VCl4 (P2/c) by r2SCAN+U+rVV10 -> crystal density 2.71 g/cm^3, formation energy ΔEcp relative to the most competing phases -15 meV per atom
ScAlN2 (C2/m), -1.6% biaxial strain in the (010) plane by PBEsol -> static relative permittivity 35.1
monoclinic TiCrH4 (C2/m) by r2SCAN -> mean atomic volume 6.8 A^3/atom
rhombohedral LiMgI3 (R3) by r2SCAN+rVV10 -> crystal density 4.39 g/cm^3, formation energy ΔEcp relative to the most competing phases 14 meV per atom, energy of cohesion 2.83 eV/atom
monoclinic Lu2Mn3RuSi4 (C2/m) by r2SCAN -> E_form -0.68 eV/atom
tetragonal Cs2PdH4 (P42/mnm) by r2SCAN -> E_form -0.35 eV/atom
orthorhombic Pa3Ni6Ga5 (Immm) by r2SCAN -> Fermi velocity vF 2.93 10⁵ m/s
rhombohedral Na4HgP2 (R-3m) by r2SCAN+rVV10 with independent particles and HSE06's gap, where absorption reaches 1 per μm (remark: by direct transitions alone, 0.48 eV above the indirect gap) -> photon energy at which the absorption coefficient reaches 1 μm⁻¹ 2.07 eV
cubic LaB6 (Pm-3m) by r2SCAN -> crystal density 4.73 g/cm^3, formation energy ΔEcp relative to the most competing phases -183 meV per atom, energy of cohesion 6.50 eV/atom, density of states at the Fermi level 0.11 per eV per atom [measured: density 4.711 g/cm³ (X-ray density, nominal MB6, X-ray lattice constants), cohesive energy 6.249 eV per atom (atomisation enthalpy at 298 K, laser-induced fluorescence)]
Ni3Pt (Fm-3m) by PBEsol -> net magnetization 0.44 μ_B/atom [measured: Ni0.75Pt0.25 (alloy): saturation moment per atom 0.44 μB]
rhombohedral AlBNAs (R3m), +2.4% equibiaxial strain in (10-10), other strain components zero by PBEsol+D3 -> energy relative to the unstrained structure 16.62 meV per atom, mean biaxial stress (tension positive) 8.775 GPa
cubic Ca2RuH6 (Fm-3m) by r2SCAN -> E_form -0.71 eV/atom
monoclinic In2Se3 (Cc) by r2SCAN+rVV10 -> E_form -0.67 eV/atom [measured: In2Se3 (phase not stated): formation enthalpy -0.711 eV/atom (298 K)]
orthorhombic Rb2Ni3Se4 (Fmmm) by r2SCAN+rVV10 -> mean atomic volume 24.0 A^3/atom
hexagonal MgB2 by PBEsol -> crystal density 2.681 g/cm^3, average nearest-neighbour interatomic distance 2.008 angstrom, a-axis length 3.061 angstrom, lattice parameter c 3.506 angstrom, average distance from the Mg site to its 12 nearest neighbors 2.489 angstrom [measured: density 2.63 g/cm³ (hexagonal, theoretical density), a = 3.086, c = 3.521 Å (hexagonal, P6/mmm, powder, 300 K, diffraction)]
hexagonal IrCu (P-6m2) by r2SCAN -> room-temperature resistivity 23.0 μΩ-cm
monoclinic ThTi2N4 (Pm) by r2SCAN -> net magnetization 0.00 μ_B/atom
tetragonal KBiZr2O6 (P4/mmm) by HSE06@PBE -> computed direct band gap 4.164 eV
tetragonal InScN2 (P-4m2), using the InGaN2 cell parameters by PBEsol -> lowest q = 0 optical phonon frequency ν_opt (minus sign if imaginary) 130.5 cm⁻¹, mean electronic dielectric constant ε∞ 6.627, n_avg (long-wavelength limit, mean over directions) 2.574
rhombohedral MgHgTe2 (R3m) by HSE06@PBE -> computed band gap 1.00 eV
trigonal AlTiCN (P3m1) by PBEsol -> mean atomic volume 10.9 A^3/atom
monoclinic Li2CuF4 (P2/c) by r2SCAN -> computed minimum direct band gap 1.82 eV
GeNCl (P3m1) by rev-vdW-DF2 -> crystal density 4.08 g/cm^3, formation energy ΔEcp relative to the most competing phases 212 meV per atom
rhombohedral Nb4Ru3 (R-3) by PBE -> crystal density 9.89 g/cm^3, formation energy ΔEcp relative to the most competing phases 1 meV per atom, energy of cohesion 7.10 eV/atom, density of states at the Fermi level 1.18 per eV per atom
tetragonal LaZrTa5W3 (P4/nmm), spin-restricted by r2SCAN -> crystal density 14.35 g/cm^3, energy of cohesion 7.35 eV/atom, density of states at the Fermi level 0.937 per eV per atom
lonsdaleite Si, at 2 GPa by revPBE -> hole eff. mass (directional harmonic avg.) 0.264 m_e [measured: Si (phase not stated) at ambient pressure: hole mass 0.16 m_e (smallest effective mass)]
CaRh2B2N (I4/mmm) by r2SCAN -> net magnetization 0.00 μ_B/atom
hexagonal AcAl2 (P63/mmc) by r2SCAN, for the best-conducting or the mean polarisation -> energy ħω_pl of the lowest plasma resonance (highest-conductivity or mean polarisation) 12.39 eV
spinel Co3O4 by r2SCAN+U -> mean atomic volume 9.4 A^3/atom [measured: volume 9.37 Å³/atom (diffraction)]
tetragonal Ir3Ag (P4/mmm) by PBEsol -> mean atomic volume 14.7 A^3/atom
orthorhombic CsNiH2 (Cmcm) by r2SCAN -> crystal density 4.17 g/cm^3, formation energy ΔEcp relative to the most competing phases 44 meV per atom, energy of cohesion 2.68 eV/atom, density of states at the Fermi level 0.19 per eV per atom
cubic Laves phase HfZn2 by revPBE -> density of electronic states g(E) within roughly 0.2 eV on either side of the Fermi level 1.144 states/eV per atom